Simulation summary

(001) Na₃CoO₃ surface in P1̄, #2, top layer Na, then O by r2SCAN+U -> surface energy γ 0.74 J/m^2
(101̄0) MgPd₃Cu₂ surface in P3̄m1, #164, 11.1 Å slab by r2SCAN+SOC (remark: doubtful: it includes the strain energy of another functional's geometry) -> surface energy γ 1.73 J/m^2
Al7BN8 in Cm, Ta on Al's site, site 4b at 0.34 0.24 0.17 by r2SCAN with HSE06 band edges -> trap level E_t − E_v (1+/2+) 3.23 eV, trap depth E_c − E_t (1+/2+) 1.85 eV, trap level E_t − E_v (0/1+) 3.64 eV, trap depth E_c − E_t (0/1+) 1.45 eV, trap level E_t − E_v (1-/0) 4.28 eV, trap depth E_c − E_t (1-/0) 0.81 eV
GeAs4Te7 in P-3m1 by rev-vdW-DF2 -> magnetic moment per atom 0.00 Bohr magnetons per atom
CaPt3Ge in P4mm by r2SCAN meta-GGA -> magnitude of the Ge quadrupole coupling constant 39.1 MHz, highest Ge NQR frequency 6.52 MHz
anatase TiO2 in I41/amd, vacancy of Ti next to interstitial H by HSE06 hybrid DFT (remark: the host may rearrange around v_Ti–H_i(+1)) -> magnetic moment (q = +1) 2 Bohr magnetons
CaPdAg₃ in P2₁/m, #11 by r2SCAN meta-GGA -> real part of the dielectric constant at a wavelength of 633 nm -8.7, dielectric loss factor ε″ at 633 nm wavelength 7.3
LiSrSb in Pnma, #62 by r2SCAN+rVV10 -> elastic constant C44 37.6 GPa, elastic constant C55 29.2 GPa, elastic constant C66 33.5 GPa
Ba₂AuN in R3̄m, #166 by PET-OMat-S (machine-learned potential) -> lowest Γ-point phonon frequency excluding acoustic modes (imaginary reported as negative) 45.73 cm-1
Ga6Sn in P4/nbm by r2SCAN meta-GGA -> colour parameter L* 95, colour parameter a* 0.00, b* coordinate in CIELAB colour space 0.00, chroma (C*_ab) 0.00
Ni₅Ga₂Al in Cmmm, #65 by r2SCAN meta-GGA -> mean Bader charge on nickel atoms -0.52 e, mean Bader charge on gallium atoms 0.33 e, mean Bader charge on aluminum atoms 1.94 e
LiSc₂Cr₃O₆(CO₃)₂ in R3̄, #148 by r2SCAN meta-GGA -> formation energy from the elements -2.49 eV per atom
Sc₆Pd₅Ag in Immm, #71 by r2SCAN meta-GGA -> formation energy from the elements -0.80 eV per atom
triiron aluminide (Fe₃Al) in Immm, #71 by r2SCAN meta-GGA -> mean Bader charge on iron atoms -0.44 e, mean Bader charge on aluminum atoms 1.31 e
Ba5ZnIn2 in Pbam by r2SCAN meta-GGA -> mean atomic volume 41.7 Å³/atom
NaPtPuO6 in P-31c by r2SCAN meta-GGA -> mean atomic volume 13.6 Å³/atom
(112̄0) NiPtO₃ surface in R3̄, #148, 10.3 Å slab by r2SCAN meta-GGA (remark: not the ground state) -> surface ionisation energy 6.42 eV
LuAu₄ in I4/m, #87 by r2SCAN meta-GGA -> ρλ along the worst axis 16.9 ×10⁻¹⁶ Ω m²
Ba₃Al₂Si₃ in Cmcm, #63 by r2SCAN meta-GGA -> formation energy from the elements -0.43 eV per atom
vacancy-ordered double perovskite cesium tellurium chloride by r2SCAN+rVV10 -> one-dimensional r.m.s. amplitude of vibration of cesium atoms at 298 K 0.165 Å, one-dimensional r.m.s. amplitude of vibration of tellurium atoms at 298 K 0.129 Å, one-dimensional r.m.s. amplitude of vibration of chlorine atoms at 298 K 0.166 Å
IGZO (InGaZnO₄) in P2/m, #10, In-site Hf neighboring a Zn vacancy, alloy in an ordered configuration by PBE0 (remark: the host may rearrange around Hf_In–v_Zn(+1); the host may rearrange around v_Zn(0)) -> complex binding energy (Hf_In¹⁺ + V_Zn⁰ -> (Hf_In-V_Zn)¹⁺, positive = bound) 0.32 eV
KPO₂NH in R3̄, #148 by r2SCAN meta-GGA -> elastic constant C15 1.1 GPa
MnGa₃Nb₁₁WO₃₆ in P1, #1 by r2SCANh -> volumetric mass density 5.56 g/cm^3, decomposition energy (negative if stable) 79 meV per atom
Sr₃Fe₂O₇ in I4/mmm, #139 by r2SCAN+U (remark: the magnetic order is undecided) -> largest local moment 3.48 Bohr magnetons, magnetic polarization J 0.62 T, modulus of the electron spin polarization P(E_F) 100 %, FM stabilisation energy against the most favourable competing order 1 meV per magnetic atom [experiment: ordered moment 3.58 μB (for Fe, give or take 0.11, the in-plane moment of an elliptical helix, smaller along c, at 10 K, by neutron diffraction, on a single crystal)]